First-principles data

ZrCu$_{4}$Al$_{8}$ in I4/mmm, no. 139 | PBE | volume: 15 Å³ per atom
LiIr$_{2}$Be in Fm$\bar{3}$m, no. 225 | PBE | density: 14.58 g cm⁻³ | energy above the convex hull of competing phases: 204 meV atom⁻¹ | cohesive energy per atom: 5.20 eV/atom | DOS at the Fermi level: 0.86 per eV per atom
CsVOF4 in P21/c | HSE06 | calculated minimum direct band gap: 5.43 eV
2H-WS2 in P63/mmc | r2SCAN | m$_{h}$* along the heaviest direction: 0.78 mₑ | splitting between the top two valence bands at the VBM: 1.19 eV | smallest vertical gap to the next band up among states near the conduction band edge: 0.63 eV | minimum energy spacing between the highest and second-highest valence bands near the band edge: 0.62 eV | mean in-plane m$_{e}$* (r²SCAN): 0.58 mₑ [experimental value: WS2 (single layer, P63/mmc): hole mass 0.4 m_e (monolayer, film, 110 K, ARPES)]
BiSbTe$_{3}$, atomically thin sheet | HSE06 | calculated smallest direct gap: 1.380 eV
Ac$_{3}$InO$_{6}$ in R$\bar{3}$, no. 148 | r2SCAN | magnetization M: 0.0 Bohr magnetons per atom
hexagonal Rb$_{3}$As, +2% (0001) biaxial strain | PBEsol+D3 | strain energy: 2.489 meV atom⁻¹ | mean in-plane stress σ$_{∥}$ (positive = tensile): 0.573 GPa
Rb2NbVBr6 in P-3m1 | r2SCAN+U+rVV10 | calculated band-gap energy: 1.7 eV
ordered Ga$_{0.5}$Al$_{0.5}$N in R$\bar{3}$m, no. 166 | LDA | VRH shear modulus G: 191.1 GPa | VRH Young's modulus: 461.5 GPa | elastic constant C$_{11}$: 578.1 GPa | elastic constant C$_{12}$: 128.9 GPa | elastic constant C$_{13}$: 82.48 GPa
CdCrF$_{4}$ in I4/mcm, no. 140 | r2SCAN+U (remark: the magnetic order is undecided) | largest site-resolved magnetic moment: 3.09 Bohr magnetons | saturation magnetization: 0.61 T | lowest energy among non-FM spin configurations, referenced to FM: 0.0 meV per magnetic atom
ordered In$_{0.5}$Al$_{0.5}$P in P$\bar{4}$m2, no. 115, in the GaAlP$_{2}$ lattice | PBEsol | average nearest-neighbour interatomic distance: 2.327 Å | ⟨d⟩ from the In site to its 4 NNs: 2.436 Å
ZnCN$_{2}$ in Cmc2$_{1}$, no. 36 | r2SCAN | density: 3.35 g cm⁻³ | cohesive energy per atom: 4.80 eV/atom
LiAlGeO$_{4}$ in I$\bar{4}$, no. 82 | r2SCAN | density: 3.34 g cm⁻³ | cohesive energy per atom: 5.36 eV/atom
NaTl2CeI6 in Fm-3m | r2SCAN+U | density: 4.78 g cm⁻³ | energy above the convex hull of competing phases: 109 meV atom⁻¹
NiB in Cmcm, +2% biaxial strain in the (001) plane | PET-MAD-S 1.6 (machine-learned potential) | volume: 8 Å³ per atom [experimental value: unstrained NiB (Cmcm): volume 8.02 Å³/atom (diffraction)]
ZnInPS in Pmn21 | HSE06 | calculated band-gap energy: 1.8 eV
AgCu$_{5}$S$_{4}$ in P$\bar{4}$, no. 81 | r2SCAN | density: 5.71 g cm⁻³ | cohesive energy per atom: 3.64 eV/atom | DOS at the Fermi level: 0.80 per eV per atom
RaIn$_{2}$Te$_{4}$ in Cccm, no. 66 | r2SCAN | magnetization M: 0.0 Bohr magnetons per atom
Ti2Ta3WOs4 in Cmmm | PBE | magnetization M: 0.0 Bohr magnetons per atom
SrAs in P6$_{3}$/mmc, no. 194, gap: own, wavelength: 589, thickness: 500 | r2SCAN with independent particles and r2SCAN's gap | high-frequency dielectric constant ε$_{∞}$ in the independent-particle approximation: 9.40
Cs$_{2}$Sn$_{2}$O$_{3}$ in Pmn2$_{1}$, no. 31 | r2SCAN+rVV10 | exfoliation energy: 17.4 meV Å⁻²
Dy$_{4}$Pd$_{5}$Bi$_{4}$ in P$\bar{4}$3m, no. 215 | a learned potential, quasi-harmonic to first order, on a structure that the potential relaxed and DFT didn't | α$_{c}$ (300 K, MLIP): 13.8 ppm/K
MgPd$_{2}$As in Fm$\bar{3}$m, no. 225 | r2SCAN | formation energy per atom: -0.5 eV/atom
ordered SnS$_{1.25}$Se$_{0.75}$ in P3m1, no. 156, +1% (0001) biaxial strain | LDA | strain energy: 2.035 meV atom⁻¹ | mean in-plane stress σ$_{∥}$ (positive = tensile): 1.407 GPa
In$_{2}$Ga$_{2}$P$_{3}$As in R3m, no. 160, selenium substitutional on phosphorus (next to 3 Ga and 1 In), 1 in every 12 substituted | PET-OMAD-S (machine-learned potential) | substitutional energy: -0.3 eV
cristobalite-type BPO$_{4}$, +1% (001) biaxial strain | optB86b-vdW (remark: doubtful) | hole eff. mass (directional harmonic avg.): 3.741 mₑ
RbTaO$_{3}$ in R3m, no. 160 | HSE06 with spin-orbit coupling | spin splitting at the bottom of the conduction band with the HSE06 hybrid functional: 3 meV | conduction-band split-off energy (HSE06): 0.393 eV | bandgap calculated using HSE06 with SOC: 3.78 eV | HSE06 spin splitting at the valence band maximum: 0.000 meV | Rashba parameter at the conduction band minimum (HSE06): 0.16 eV Å | HSE06 valence-band-edge Rashba constant: 0.03 eV Å
MgO | GW (G0W0 from PBEsol) | calculated band-gap energy: 7.3 eV [experimental value: band gap 8.0 eV (probably optical gap)]
BaAlO(BO$_{3}$) in Pnma, no. 62 | G0W0 with spin-orbit coupling | calculated band-gap energy: 6.7 eV
MgVHO$_{2}$ in P4/mmm, no. 123 | r2SCAN linear response | linear-response magnon bandwidth W: 277 meV | Weiss temperature from linear-response exchange parameters: -806 K | spin-wave velocity v$_{sw}$ from linear-response theory: 104.9 km/s
cinnabar-type HgSe | r2SCAN+D4 | magnetization M: 0.0 Bohr magnetons per atom
ordered Ga$_{0.5}$Al$_{0.5}$P in P$\bar{4}$m2, no. 115 | PET-OMat-S (machine-learned potential) | lowest optical phonon frequency at Γ (imaginary shown as negative): 121.5 1/cm | lattice thermal conductivity (κ$_{xx}$ + κ$_{yy}$ + κ$_{zz}$)/3 at 300 K: 43.69 W/m·K | κ$_{L}$ perpendicular to c at 300 K: 47.70 W/m·K | κ$_{L}$,c(300 K): 35.66 W/m·K | Tr(κ$_{L}$)/3 at 300 K with zero isotopic mass variance: 44.86 W/m·K